Computed values

hybrid DFT (HSE06) gives Zn4MgTe5 (space group R3m) a calculated lowest direct band-gap energy E_dir of 2.400 eV. Experiment gives InP (F-43m) a band gap of 1.42 eV (zincblende). vdW-DF-cx gives ZB indium phosphide a calculated lowest direct band-gap energy E_dir of 0.575 eV. Measurements on unstrained CaS (NaCl structure, Fm-3m) find a smallest direct gap of 5.34 eV (2 K, at X). GW (G0W0 from PBE) predicts that rock-salt calcium sulfide (space group Fm-3m) (uniaxial strain ε = -2% along [001]) has a calculated lowest direct band-gap energy E_dir of 4.914 eV. PBE0 gives HgMgSeTe (space group R3m) a calculated lowest direct band-gap energy E_dir of 1.529 eV.